Simulation summary

r2SCAN+U gives 2H-CuAlO2 (P63/mmc) a bulk modulus B of 185 GPa. Experimentally, CuAlO2 (R-3m) has a bulk modulus of 200 GPa (high-pressure X-ray diffraction). DFT-r2SCAN predicts that RhIr2Ga8 (C2/m) has a bare Drude plasma energy of 3.55 eV, a lowest bare plasma energy over all polarisations of 3.06 eV, a position of the lowest plasmon resonance of 14.99 eV, an opaque-surface solar absorptance α_sol of 45 %, a luminous transmittance T_lum for a 10 nm thin film of 25 % and a spectral width of the hyperbolic regime of 0.00 eV. DFT-HSE06 predicts that In2Al2P3Sb (Cm, #8) has a V/N of 24.9 Å³ per atom. r2SCAN+rVV10 with HSE06 band edges gives the Zr_Mo defect in molybdenite (moly disulfide) (P63/mmc, #194) (in the growth limit that most favours this defect) a formation energy for EF in the middle of the band gap of 1.26 eV. r2SCAN+U shifted to the HSE06 gap predicts that Li5FeF8 (Cmmm, #65) has a n (E ∥ a, λ = 589 nm) of 1.44, a refractive index for 589 nm light polarised parallel to the b-axis of 1.44 and a refractive index at 589 nm for light polarized along c of 1.46. AM05 predicts that brucite Mg(OH)2 (P-3m1) has an isotropic shear modulus of 35.8 GPa, an isotropic Young's modulus of 85.1 GPa, a Poisson's ratio of a randomly oriented polycrystal of 0.187, a c11 of 155 GPa, a c12 of 43.7 GPa and a c13 of 7.9 GPa. Measurements on it find a shear modulus of 35.8 GPa (Brillouin elastic constants), a C11 of 156.7 GPa (brucite, trigonal, single crystal, 300 K, Brillouin scattering), a C12 of 44.4 GPa (brucite (CdI2-type, trigonal), single crystal, 300 K, Brillouin spectroscopy) and a C13 of 12 GPa (brucite, trigonal, single crystal, 300 K, Brillouin scattering). DFT-r2SCAN predicts that Ag5BiS5 (C2/m, #12) has a computed bandgap of 0.00 eV. DFT-r2SCAN predicts that V2Mn2Co2GeSi (P-4m2, #115) has a magnetization of 0.25 T and a degree of spin polarisation at the Fermi energy of 100 %.